First-principles data

[r²SCAN+U] triclinic CuZn2WO6 (space group P1): maximum spin moment within an atomic sphere = 0.70 Bohr magnetons
[r2SCAN meta-GGA] tetragonal Co4NiGa5 (space group P4/mmm): maximum spin moment within an atomic sphere = 0.88 Bohr magnetons
[r2SCAN meta-GGA] orthorhombic Au(AsF6)F (space group Imma): maximum spin moment within an atomic sphere = 0.47 Bohr magnetons, mean spin splitting ⟨ΔEs⟩ of the filled bands (topmost 1 eV) = 0.009 eV, mean spin splitting ⟨ΔEs⟩ of the empty bands (lowest 1 eV) = 0.025 eV
[r2SCAN meta-GGA] monoclinic Ba4InIr3O12 (space group C2/m): maximum spin moment within an atomic sphere = 0.47 Bohr magnetons
[r²SCAN+rVV10] monoclinic In3UPu2Te6 (space group C2/m): maximum spin moment within an atomic sphere = 5.06 Bohr magnetons
[r2SCAN meta-GGA] orthorhombic Rb2RuO4 (space group Pnma): maximum spin moment within an atomic sphere = 0.79 Bohr magnetons, energy change from the most favourable altermagnetic order to the most favourable competing order = -1.9 meV per magnetic atom
[r²SCAN+U] triclinic Sr2MnMoO6 (space group P1): maximum spin moment within an atomic sphere = 3.32 Bohr magnetons, energy change from the most favourable altermagnetic order to the most favourable competing order = -2.1 meV per magnetic atom; vs experiment: Sr2MnMoO6 (P21/c): ordered moment = 4.17 μB (for Mn, 1.8 K, neutron powder diffraction)
[r2SCAN meta-GGA] monoclinic Zn4MnS5 (space group Cm): maximum spin moment within an atomic sphere = 4.13 Bohr magnetons